| Formula | Space group | Case | Theory | Remark | Result | lab value |
|---|---|---|---|---|---|---|
| tetragonal AgBSe2 | I-42d | - | evGW0 | - | theoretical E_gap 2.80 eV | - |
| monoclinic RhPdSb2 | P21/m | - | BEEF-vdW | - | atomic volume 20.5 Å3/atom | - |
| CsGeCl3 | Cmc21 | - | r2SCAN+rVV10 | - | mean longitudinal optical phonon energy ħω_LO 25 meV; static dielectric constant used in the polaron calculation 11.4 | - |
| CoOsF6 | R-3 | - | r2SCAN+U | the magnetic order is undecided | maximum on-site magnetic moment 2.62 μB; magnetisation μ0M 0.00 T; energy by which FM order is favored over the best competing order -16.8 meV per magnetic atom | - |
| cubic Li2PdBi | F-43m | - | r2SCAN | - | crystallographic density Dx 7.89 g/cc; energy relative to competing phases -14 meV per atom; cohesive energy of the solid 2.93 eV per atom; density of states at the Fermi energy 0.31 per eV per atom | - |
| beta-Mg2Si | - | +1% isotropic strain within the (110) plane | PBEsol | - | lowest zone-center optical phonon frequency (negative if imaginary) 248.6 1/cm | - |
| hexagonal Lu2InGa3O9 | P63cm | - | r2SCAN | - | average electron effective mass 0.32 m₀ | - |
| orthorhombic La2Ni2O5 | Imm2 | - | r2SCAN+U | - | crystallographic density Dx 6.48 g/cc; energy relative to competing phases 172 meV per atom | - |
| orthorhombic MnFe2P6 | Pnnm | - | PBE | - | maximum on-site magnetic moment 0.94 μB; magnetisation μ0M 0.10 T; magnitude of the spin polarization at the Fermi level 100 %; energy by which FM order is favored over the best competing order 0.0 meV per magnetic atom | - |
| tetragonal LiAlSn2As4 | I-4 | - | r2SCAN+rVV10 with independent particles and HSE06's gap | - | electronic contribution to the relative permittivity at the independent-particle level 10.29; spread of the absorption onset energy E_onset between polarisations 0.06 eV; α at λ = 589 nm 7.03 per μm | - |
| Pt2Cu2BeSi | P4/mmm | - | r2SCAN | - | ΔHf -0.25 eV per atom | - |
| trigonal YAlN2 | P3m1 | - | PET-OMat-S (machine-learned potential) | - | G_VRH 40.99 GPa; modulus of elasticity (Hill average) 111.2 GPa; elastic tensor component C11 181.8 GPa; elastic tensor component C12 94.16 GPa; elastic tensor component C13 103.6 GPa; elastic tensor component C33 197.7 GPa | - |
| manganite (MnO(OH)) | - | transition: Néel | r2SCAN disordered spins, mean field | - | mean-field Néel temperature T_N from disordered spin configurations 90 K | - |
| tetragonal MgAu2Sn | P4/mmm | - | r2SCAN | - | magnetic moment per atom 0.00 μ_B/atom | - |
| cubic Pb2MnTcO6 | Fm-3m | - | r2SCAN+rVV10 | - | ΔHf -1.63 eV per atom | - |
| trigonal Ni2SeBr2 | P-3m1 | - | HSE06+D3 | - | magnetic moment per atom 0.00 μ_B/atom | - |
| hexagonal CaCdSn | P-62m | - | PET-OMAD, Reuss's bound at 300 K, on a structure that the potential relaxed and DFT didn't | - | KR (300 K, MLIP) 55.9 GPa | - |
| monoclinic TlInS2 | C2/c | - | r2SCAN | - | magnetic moment per atom 0.00 μ_B/atom | - |
| Na3HTe | Pm-3m | - | r2SCAN | - | crystallographic density Dx 3.12 g/cc; energy relative to competing phases -8 meV per atom; cohesive energy of the solid 2.37 eV per atom | - |
| rhombohedral CsBiF6 | R-3 | - | GW (G0W0@PBE) | - | theoretical lowest direct band-gap energy E_dir 6.476 eV | - |
| PbTiO3 | R-3c | - | r2SCAN+rVV10 | - | min. optical phonon freq. (Γ point) -155 1/cm; frequency of the highest optical mode at the Γ point (LO–TO splitting included) 810 1/cm | - |
| rhombohedral Bi3Se4 | R-3m | - | r2SCAN+rVV10 | - | atomic volume 29.1 Å3/atom | volume 29.67 Å³/atom (diffraction) |
| triclinic SnB6O4N4 | P1 | - | r2SCAN | - | shear modulus G 38 GPa; Young modulus 96 GPa | - |
| TiN-gated GaN with a 10-monolayer nitride barrier (layer sequence 8×Al, 2×Ga) and In in channel monolayer 2 at strain ε = −1% | - | - | LDA | planes in order from the GaN | sheet carrier concentration 15.7 10¹²/cm²; ⟨ΦB⟩ 2.02 eV; smallest buckling amplitude among the nitride planes 0.56 Å; 2DEG depth 3.49 Å; subband splitting energy 0.932 eV | - |